Within PET-OMat-S (machine-learned potential), tetragonal Nb4MoNi [P4/mmm] is found to have an atomic volume of 17 Å³/atom. Within r2SCAN+D3(BJ), C3H5NO2 [P-1] is found to have an atomic volume of 8 Å³/atom. BeZnS2 [P-4m2] (+1.5% biaxial strain in the (001) plane) was studied in rSCAN, where its atomic volume equals 17 Å³/atom. rock-salt TaC was studied in MACE-MPA-0 (machine-learned potential), where its atomic volume equals 11 Å³/atom. Experiment gives TaC (Fm-3m) a volume of 11.04 Å³/atom (diffraction). C13H17BrClNO2 [P21] was studied in r2SCAN+rVV10, where its atomic volume equals 10 Å³/atom. Within MACE-MPA-0 (machine-learned potential), orthorhombic W3Ir5 [Amm2] is found to have an atomic volume of 15 Å³/atom. rhombohedral CaZrN2 [R-3m] (at 1.5 GPa) was studied in r2SCAN+rVV10, where its atomic volume equals 13 Å³/atom. Within DFT-PBEsol, tetragonal CdGaSn2 [P4/mmm] is found to have an atomic volume of 23 Å³/atom. Mn2Pt [P-3m1] (at 20 GPa) was studied in BEEF-vdW, where its atomic volume equals 13 Å³/atom. Within rSCAN, chalcopyrite MgSiP2 is found to have an atomic volume of 21 Å³/atom. Measurements on MgSiP2 (I-42d) find a volume of 20.65 Å³/atom (diffraction). tetragonal Y5Ir4Cu [P4/mmm] was studied in DFT-r2SCAN, where its atomic volume equals 20 Å³/atom. Within DFT (LDA), monoclinic Mg4ZnCdSe6 [C2/m] is found to have an atomic volume of 20 Å³/atom. FeSi-type RuSi (+0.75% biaxial strain in the (111) plane) was studied in DFT-PBEsol, where its atomic volume equals 13 Å³/atom. tetragonal Ag2Pd3Zn [P4/mmm] was studied in optB86b-vdW, where its atomic volume equals 15 Å³/atom. triclinic C9H11BO4 [P-1] was studied in r2SCAN+rVV10, where its atomic volume equals 8 Å³/atom. rhombohedral Pb2Mg3S4Se [R3m] was studied in DFT-r2SCAN, where its atomic volume equals 28 Å³/atom.